Computed values

crystal & symmetry & case & functional & remark & result & experimental value \\
\hline
Sr4GeP4 & P42/nmc, tetragonal & - & r2SCAN+rVV10 & - & shear modulus 31.6 GPa; Young's modulus 78.7 GPa; Poisson ratio (ν) 0.25; volumetric mass density 3.73 g/cc; incompressibility K 51.9 GPa; Ranganathan–Ostoja-Starzewski anisotropy index 0.17 & - \\
Nb2O5(100) covered by Pt(001) & - & - & r2SCAN+rVV10 & this method failed a lab check: a work of adhesion's change between two substrates & work of separation 1.16 J/m^2; min(W_sep, 2γ_metal) 1.16 J/m^2; contact angle θ 122 degrees & - \\
La2RhSe & R-3m, rhombohedral & - & DFT (r2SCAN) & - & average DOS within approximately ±0.2 eV of the Fermi level 0.613 states/eV per atom; average band velocity magnitude at E_F 4.056 10⁵ m/s & - \\
KCm(NH2)4 & C2/c, monoclinic & - & DFT (r2SCAN) & - & avg. Bader vol. (K) 21.2 Å3; Bader basin volume averaged over Cm sites 19.0 Å3; avg. Bader vol. (N) 19.4 Å3; avg. Bader vol. (H) 5.3 Å3 & - \\
HfCuAu4 & C2/m, monoclinic & - & DFT (r2SCAN) & - & Au–Au nearest-neighbor distance 2.82 Å; nearest-neighbour bond length d(Hf–Au) 2.82 Å; nearest-neighbour bond length d(Cu–Au) 2.83 Å & - \\
CaMgPtGa & Cmc21, orthorhombic & - & DFT (r2SCAN) & - & density of electronic states at ε_F 0.39 per eV per atom & - \\
InGaZnO4 & P2/m, monoclinic & Va_Zn–Va_Zn center, an ordered alloy & hybrid DFT (HSE06) & v_Zn–v_Zn can rearrange into a lower defect & metastable transition level ε(1-/2-) measured from the VBM 2.16 eV; metastable transition level ε(1-/2-) measured down from the CBM 0.82 eV; metastable transition level ε(2-/3-) measured from the VBM 1.89 eV; metastable transition level ε(2-/3-) measured down from the CBM 1.09 eV & - \\
ordered Mg0.25Cd0.75Se & P-43m, cubic & Mg_Cd defect, in the growth that favours it most & r2SCAN+rVV10 with HSE06 band edges & - & ΔH_f (E_F = E_VBM + E_g/2) 0.02 eV & - \\
CoNi & R-3m, rhombohedral & - & DFT (r2SCAN) & - & site magnetic moment (max.) 1.96 Bohr magnetons; J_s 1.39 T; unsigned degree of spin polarisation at E_F 73 %; energy of the lowest non-ferromagnetic order relative to the ferromagnetic state 95 meV per magnetic atom & CoNi (alloy, Fm-3m): ordered moment = 1.8 μB (for Co, neutron diffuse scattering); CoNi (Fm-3m): saturation moment per atom = 1.2 μB (extrapolated to 0 K and infinite field, magnetic induction) \\
AgC2O2 & P21/c & electrons & r2SCAN + spin-orbit coupling & - & thermopower S with 1e+18 carriers/cm³ at 900 K -569 uV/K; thermopower S with 1e+19 carriers/cm³ at 900 K -371 uV/K; thermopower S with 1e+20 carriers/cm³ at 900 K -183 uV/K & - \\
Cs2Rb(CO3)2 & C2/m, monoclinic & - & DFT (r2SCAN) & - & E_f -1.7 eV per atom & - \\
(100)-oriented NbIr2Cu surface & I4/mmm, tetragonal & 5.9 Å film & vdW-DF3-opt1 & doubtful: it includes the strain energy of another functional's geometry & γ_surf 3.0 J/m^2 & - \\
Ti2WNi & P4/mmm, tetragonal & - & HSEsol & - & minimum optical phonon frequency ω_min at the Γ point (imaginary modes negative) 150.7 1/cm & - \\
Ti3InO & Cmcm, orthorhombic & - & DFT (r2SCAN) & - & shear modulus 65 GPa; Young's modulus 169 GPa & - \\
CuAu-ordered CuInS2 & P-4m2, tetragonal & Va_Cu defect & r2SCAN with HSE06 band edges & - & transition level ε(0/1-) measured from the VBM 0.06 eV; transition level ε(0/1-) measured down from the CBM 1.06 eV & - \\
Ba2Pt & R-3m, rhombohedral & - & PBEsol+SOC & - & average DOS within approximately ±0.2 eV of the Fermi level 0.502 states/eV per atom; average band velocity magnitude at E_F 3.999 10⁵ m/s & - \\
Cs4Rb3AgCl8 & C2/m, monoclinic & - & r2SCAN+rVV10 & - & mean net atomic charge of Cs from Bader analysis 0.85 e; mean net atomic charge of Rb from Bader analysis 0.85 e; mean net atomic charge of Ag from Bader analysis 0.63 e; mean net atomic charge of Cl from Bader analysis -0.82 e & - \\
Al0.875In0.125N/AlN heterostructure on a (0001) GaN substrate & - & - & HSE06 + spin-orbit coupling & this method failed a lab check: barrier for holes & band offset VBM(In0.125Al0.875N) − VBM(AlN) -0.021 eV & - \\
YCoO3 & Pnma & interstitial Y, in equilibrium with the phases into which the crystal would decompose & r2SCAN with HSE06 band edges & further charges may be stable & formation energy E_f of the defect with charge +3 for a Fermi level at the top of the valence band 3.67 eV & - \\
Rb3Ru2O8 & R-3m, rhombohedral & - & DFT (r2SCAN) & - & nearest-neighbour bond length d(Ru–O) 1.74 Å; nearest-neighbour bond length d(Rb–O) 2.84 Å & - \\
CrPSiO & Pmc21 & spins up-up-down-down & DFT (PBEsol) & - & average DOS within approximately ±0.4 eV of the Fermi level 0.375 states/eV per atom; max. atomic spin moment m_s 3.456 Bohr magnetons & - \\
Y4Ni2InSn4 & P-1, triclinic & Va_Sn^{0} defect (3-fold site), 33-atom cell & DFT (PBEsol) & - & average DOS within approximately ±0.4 eV of the Fermi level 0.540 states/eV per atom & - \\
Sc5PdH4 & P4/mmm & - & DFT (r2SCAN) & - & volumetric mass density 3.93 g/cc; energy relative to the most stable decomposition products 54 meV/atom; crystal binding energy relative to isolated atoms 3.95 eV per atom; DOS at the Fermi level 0.47 per eV per atom & - \\
La2GaSi2 & Immm & - & PBEsol+D3(BJ) & - & calculated band gap 0.0 eV & - \\